First-principles data

| Crystal | Functional | Volume per atom [Å3/atom] | observed |
|---|---|---|---|
| niggliite (PtSn) | DFT (r2SCAN) | 20 | volume = 19.81 Å³/atom (diffraction) |